First-principles data

DFT (PBEsol) predicts that As₂BGa₃N₂ in Cm, No. 8 has a lowest optical phonon at the zone centre (negative if imaginary) of 78.28 cm⁻¹. r²SCAN shifted to the HSE06 gap predicts that AsBeCaH in R3̄m, No. 166 has a refractive index at 589 nm (across c) of 2.92 and a refractive index at 589 nm (along c) of 2.80. r2SCAN meta-GGA gives Ir₇Ni₃ in C2/m, No. 12 a mean Bader basin volume (Ni) of 9.6 Å³ and a mean Bader basin volume (Ir) of 14.9 Å³. r²SCAN+U gives Ca2CrNbO6 in P21/c an elastic constant (C11) of 300 GPa, an elastic constant (C12) of 139 GPa, an elastic constant (C13) of 103 GPa, an elastic constant (C22) of 311 GPa, an elastic constant (C23) of 102 GPa and an elastic constant (C33) of 344 GPa. r2SCAN meta-GGA predicts that the (001) face of Cu₁₁Ge₃NiSb in P2₁/m, No. 11 (remark: on the NiCuGeSb side of (001), next to Ni) has a barrier to splitting adsorbed H2 in r2SCAN of 0.24 eV and a transition-state energy for splitting H2 in r2SCAN of -0.05 eV. SOGGA gives InNi₂Ta in Fm3̄m, No. 225 a density of states within about 0.2 eV of the Fermi level of 0.580 states/eV per atom and a mean Fermi velocity of 3.664 10⁵ m/s. r²SCAN+U gives Ni₁₁O₃₂V₈ in P1̄, No. 2 a density of 4.71 g/cm³, an energy above competing phases of 39 meV/atom and a states at Fermi level of 0.21 per eV per atom. r2SCAN meta-GGA gives BaPo in Fm-3m a bulk modulus of 28 GPa. r²SCAN + SOC gives P₄RuSi₄ in P1, No. 1 a undoped Seebeck coefficient (900 K) of -429 μV/K. r2SCAN meta-GGA predicts that PSbSc₃ in Pmmn, No. 59 has a states at the Fermi level of 0.55 per eV per atom. r2SCAN meta-GGA predicts that MgNiZn₃ in P1, No. 1 has a states at the Fermi level of 0.28 per eV per atom. r²SCAN+rVV10 gives AlPoSn in R3̄m, No. 166 a volume of 34.1 Å³ per atom. r2SCAN meta-GGA gives BaLaNO in Pca2₁, No. 29 a bulk modulus of 65 GPa. r²SCAN+rVV10 predicts that AsBF₄Zn₂ in C2, No. 5 has a magnetic moment of 0.00 μB per atom. PBEsol+D3 gives AlBa₂InO₅ in Fmm2, No. 42 an electron effective mass of 0.42 electron masses. r2SCAN meta-GGA gives Ba3Al4O9 in P-1 an electron density of states mass of 0.46 m_e, an effective density of conduction states at 300 K of 7.8e+18 per cm³, a distance to the next conduction band of 0.81 eV, a hole mass of 11 m_e, a hole density of states mass of 9.5 m_e and an effective density of valence states at 300 K of 7.4e+20 per cm³. DFT (PBEsol) gives IrV in P4/mmm, No. 123 (constrained to the VNi lattice) a lowest optical phonon at the zone centre (negative if imaginary) of 248.5 cm⁻¹. PET-OMAD-S+D3(BJ) (machine-learned potential) gives α-hafnium nitride bromide a volume of 19.7 Å³ per atom. Measurements on it find a volume of 21.12 Å³/atom (diffraction). r2SCAN meta-GGA gives Ba₂F₇In in P2₁/c, No. 14 a magnetic moment of 0.00 μB per atom. r2SCAN meta-GGA gives Ba3ZnGe3 in C2/m a mean Bader basin volume (Ba) of 29.5 Å³, a mean Bader basin volume (Zn) of 21.2 Å³ and a mean Bader basin volume (Ge) of 32.8 Å³. r²SCAN+rVV10 shifted to the HSE06 gap gives BeBi₂K₄ in R3̄m, No. 166 a calculated onset above band gap of 0.71 eV, an onset of direct absorption at 10 per μm of 2.43 eV, a direct absorption at 589 nm of 4.5 per μm and an efficiency of an ideal solar cell 0.5 μm thick by direct absorption of 17.0 %. r²SCAN+rVV10 predicts that Cr₂Mn₃Te₈ in P3̄m1, No. 164 has a log moment slope with log volume of 0.46 and a hydrostatic bulk modulus of 39.2 GPa. r²SCAN with HSE06 band edges predicts that a vacant nitrogen site (VN) in Be₂N₂Sr in I4/mcm, No. 140 (remark: further charges may be stable) has a transition level above valence band (+3/+2) of 0.51 eV, a transition level below conduction band (+3/+2) of 2.55 eV, a transition level above valence band (+2/+1) of 1.13 eV, a transition level below conduction band (+2/+1) of 1.94 eV, a transition level above valence band (+1/0) of 3.02 eV and a transition level below conduction band (+1/0) of 0.04 eV. r2SCAN meta-GGA gives CaLa₂Sn₅ in Cmcm, No. 63 a quadrupole coupling size (La) of 10.6 MHz and a highest NQR line (La) of 2.20 MHz.